Calculated properties

r²SCAN+D3(BJ) run on W2SSe3 (space group C2/m), sheet, 1 layer (remark: doubtful) finished: surface EA = 3.54 eV
PBEsol run on sudburyite (palladium monoantimonide) (space group P63/mmc) finished: phonon-limited basal-plane resistivity at room temperature = 13.75 μΩ cm, c-axis electron-phonon resistivity at room temperature = 15.86 μΩ cm, electron-phonon interaction constant lambda = 0.514, 300 K electron mean free path = 7.635 nm
PBEsol run on B3 aluminium arsenide finished: longitudinal acoustic velocity (polycrystalline average) = 5.817 km/s, isotropic aggregate VS = 3.268 km/s, elastic-constant Debye temperature TD = 381.1 K; vs experimental value: longitudinal speed of sound = 5.7 km/s (approximate, derived from GaAs/AlAs superlattice line frequencies with elastic model, along growth axis, Raman folded acoustic phonons), Debye temperature = 417 K (cubic, 300 K)
PBEsol run on Be2CuCo (space group I4/mmm) finished: crystallographic density Dx = 6.59 g/cm^3, N(EF) = 0.49 per eV per atom
HSE06 run on rock-salt RbH (space group Fm-3m) finished: theoretical minimum direct band gap = 3.919 eV; vs experimental value: optical gap = 4.91 eV (at an unstated temperature, by optical transmission)
r2SCAN run on PuMgO4 (space group Cmmm) finished: maximum on-site magnetic moment = 1.95 μ_B, Js = 0.00 T, E(lowest non-FM order) − E(FM) = -3 meV per magnetic atom
r2SCAN run on TiBeLi2O4 (space group I-4) finished: total magnetic moment per atom = 0.00 Bohr magnetons per atom
PBEsol run on rhombohedral tetraaluminium tricarbide, at 12 GPa finished: Hill-averaged shear modulus GH = 124.5 GPa, E_VRH = 312.0 GPa, second-order elastic constant C11 = 394.0 GPa, second-order elastic constant C12 = 166.7 GPa, second-order elastic constant C13 = 81.52 GPa
r²SCAN+rVV10 run on Tl2Cu2PdO4 (space group I4/mmm) finished: crystallographic density Dx = 7.71 g/cm^3, cohesive energy Ec = 3.80 eV atom⁻¹, N(EF) = 0.392 per eV per atom
PBE run on MnRu4 (space group R-3m), at 4.5 GPa finished: theoretical energy gap = 0.00 eV
r2SCAN run on ScBeAl (space group P-62m), no spin finished: crystallographic density Dx = 2.77 g/cm^3, cohesive energy Ec = 4.05 eV atom⁻¹, N(EF) = 0.27 per eV per atom
PBE+D4 run on magnesite (MgCO3) (space group R-3c), +1% biaxial strain in the (0001) plane, other dimensions held finished: hole effective mass mh* harmonically averaged over directions = 3.770 m_e, strain energy per atom = 1.894 meV/atom, average in-plane stress (tensile positive) = 3.008 GPa
r2SCAN run on ScH6B (space group Pban) finished: theoretical energy gap = 0.00 eV
r²SCAN+rVV10 run on PtSr2K2 (space group R-3m) finished: crystallographic density Dx = 2.95 g/cm^3, E_compound − E_competing phases = 61 meV/atom, cohesive energy Ec = 2.72 eV atom⁻¹, N(EF) = 0.64 per eV per atom
a learned potential, quasi-harmonic to first order, on a structure that the potential relaxed and DFT didn't run on SnAg2Y2 (space group P4/mbm) finished: MLIP-predicted CLTE at room temperature, averaged over the three axes = 14.6 ×10⁻⁶ K⁻¹, average Grüneisen parameter at room temperature from a machine-learning potential = 1.96, thermal pressure coefficient at room temperature from a machine-learning potential = 3.41 MPa/K, a-axis CTE at room temperature (MLIP) = 18.0 ×10⁻⁶ K⁻¹, MLIP-predicted axial thermal expansion coefficient αb at room temperature = 18.0 ×10⁻⁶ K⁻¹, thermal expansion coefficient along the c axis at room temperature from a machine-learned potential = 8.0 ×10⁻⁶ K⁻¹
r2SCAN run on BeRu3LuB (space group P-6m2) finished: crystallographic density Dx = 10.32 g/cm^3, cohesive energy Ec = 5.87 eV atom⁻¹, N(EF) = 0.79 per eV per atom
r2SCAN run on (100) MoW2Ge2Si4 surface (space group Fmm2), 4.6 Å slab finished: DOS within ~0.2 eV of EF = 0.559 states/eV per atom
PBEsol run on cubic BAs (space group F-43m) finished: average electron effective mass = 0.29 m_e
PET-OMAD-S (machine-learned potential) run on InAg (space group P-3m1) finished: mean atomic volume = 20.4 A^3/atom
r2SCAN run on Ti2V2AlC2N (space group P63/mmc) finished: total magnetic moment per atom = 0.00 Bohr magnetons per atom
HSE06 run on Al2CuKSe4 (space group Ama2) finished: theoretical energy gap = 2.71 eV
r²SCAN+rVV10 run on LiHSe (space group Ama2) finished: total magnetic moment per atom = 0.00 Bohr magnetons per atom
HSE06 run on elpasolite YNaRb2F6 (space group Fm-3m) finished: mean atomic volume = 17.7 A^3/atom; vs experimental value: volume = 17.59 Å³/atom (diffraction)
HSE06 run on zinc-blende ZnSe finished: theoretical energy gap = 2.51 eV; vs experimental value: band gap = 2.8 eV (0 K)
revPBE run on LiPt5 (space group P6/mmm) finished: DOS within ~0.2 eV of EF = 0.734 states/eV per atom
rigid-ion Morse (force field) run on ordered Mg0.5Zn0.5O (space group P-6m2), ε_biax = -3% in the (0001) plane finished: mean atomic volume = 10.6 A^3/atom
r²SCAN+D3(BJ) run on cobalt(IV) oxide, sheet finished: DOS within ~0.2 eV of EF = 0.656 states/eV per atom, spin polarization near the Fermi level = -99.97 %, largest local spin magnetic moment μ_spin = 0.732 μ_B
r²SCAN+U+rVV10 run on Mn3F8 (space group P21/c) finished: maximum on-site magnetic moment = 4.15 μ_B, Js = 1.06 T, E(lowest non-FM order) − E(FM) = 3 meV per magnetic atom
r²SCAN+rVV10 run on cubic indium digermanate finished: crystallographic density Dx = 7.05 g/cm^3, E_compound − E_competing phases = -15 meV/atom, cohesive energy Ec = 4.95 eV atom⁻¹
r2SCAN run on NbMgNa3O5 (space group P-1) finished: mean atomic volume = 11.3 A^3/atom
r2SCAN run on Cu3TlSe2 (space group P-3m1) finished: mean atomic volume = 25.2 A^3/atom
r²SCAN+U run on Cs3Mn3V4O16 (space group P-1) finished: formation energy per atom = -2.33 eV atom⁻¹